DFT results

According to rev-vdW-DF2, trigonal SSeTe2W2 (space group P3m1) has a hole effective mass (harmonic mean over directions) of 0.984 m0.

According to DFT-r2SCAN, orthorhombic In2PdY (space group Cmcm) has a spin polarization P of the electric current (P < 0 for minority spin) of 0.0 %.

According to DFT-r2SCAN, Tl2SrTe4 (space group Cccm) has a crystal density of 6.40 g cm⁻³, an energy relative to competing phases of 82 meV per atom and an E_coh of 2.82 eV atom⁻¹.

At the PBEsol with the coupling to phonons level, SrAgAu4 (space group F-43m) shows an electronic heat capacity coefficient γel of 5.62 mJ/(mol K²).

At the vdW-DF2 level, HfVSSe3 (space group P3m1) (+1% uniaxial strain along [1-100]) shows a net magnetization of 0.18 μB per atom.

According to r²SCAN+U, rhombohedral F6MnRe (space group R-3) has a crystal density of 5.22 g cm⁻³.

At the DFT-r2SCAN level, tetragonal N4NbTi2Zr (space group P4mm) shows an elastic constant C33 of 560.1 GPa, an elastic constant C44 of 133.5 GPa, a Poisson's ratio (Voigt–Reuss–Hill average) of 0.253, a longitudinal sound velocity vl (polycrystalline) of 8.735 km/s, a polycrystalline transverse sound velocity of 5.021 km/s and a Debye temperature derived from elastic moduli of 757.5 K.

At the DFT-r2SCAN level, cubic CaF6Si (space group Fm-3m) shows an average electron effective mass of 0.63 m0.

At the DFT-PBEsol level, cubic CuLa2Zn (space group Fm-3m) shows a net magnetization of 0.00 μB per atom.

At the DFT-r2SCAN level, Rb2Br3ClF2 (space group P4/nmm) shows a net magnetization of 0.00 μB per atom.

At the HSEsol level, trigonal Au3CsSe2 (space group P-3m1) shows a calculated band gap of 2.51 eV.

At the SCAN level, the (100) surface of TaV (space group Cmmm) (9.6 Å film) shows an average DOS within approximately ±0.2 eV of the Fermi level of 1.027 states/eV per atom.

At the DFT-PBEsol level, half-Heusler AlLiSi (7.5 GPa) shows a volume of 15.7 Å³ per atom. Experiment gives AlLiSi (F-43m) at ambient pressure a volume of 17.38 Å³/atom (diffraction).

At the DFT-HSE06 level, TlTaB2O6 (space group Cc) shows a calculated band gap of 5.09 eV.

According to DFT-r2SCAN, cubic NbO3Sr (space group Fd-3m) has a maximum atomic magnetic moment μ_max of 0.23 μB, a magnetization of 0.07 T, a modulus of the electron spin polarization P(EF) of 90 % and an energy gain of the FM state over the most stable alternative spin configuration of 19 meV per magnetic atom.

According to optB86b-vdW, B1 SSr has a crystal density of 3.68 g cm⁻³ and an energy relative to competing phases of -362 meV per atom. In experiments on it, the density is 3.643 g/cm³.

At the rev-vdW-DF2 level, an atomically thin sheet of rhombohedral C (space group R-3m) (number of layers: 2) shows a cleavage energy Ecl of 0.39 J m⁻².

According to r²SCAN+rVV10, monoclinic Br4HgK2 (space group P21) has a volume of 33.9 Å³ per atom.

At the r²SCAN+rVV10 level, orthorhombic BaCuSn2 (space group Cmcm) shows an integrated solar absorptance A_sol of an optically flat surface of 47 %, a localised surface plasmon Q factor (−ε1/ε2) for 633 nm light of 0.00 and a reflectivity at 633 nm of 49 %.

According to r²SCAN, for one domain at 0 K, orthorhombic DyKO6Ti2 (space group Pmc21) has a magnitude of the longitudinal piezoelectric coefficient d33 along c of 17.8 pC/N.

At the r²SCAN+rVV10 level, hexagonal Ir2Li5PdPt2 (space group P-6m2) shows an energy relative to competing phases of 20 meV per atom and a Fermi-level density of states of 0.45 per eV per atom.

At the r²SCAN+rVV10 level, cubic CaCl3Rb shows a net magnetization of 0.00 μB per atom.

At the r²SCAN+rVV10 level, monoclinic BrHg3ITe2 (space group C2/m) shows a formation energy of -0.35 eV atom⁻¹.

At the HSE06@PBE level, a sheet of In2SeS (space group R3m) (1 layer) (remark: doubtful) shows a surface EA of 4.28 eV.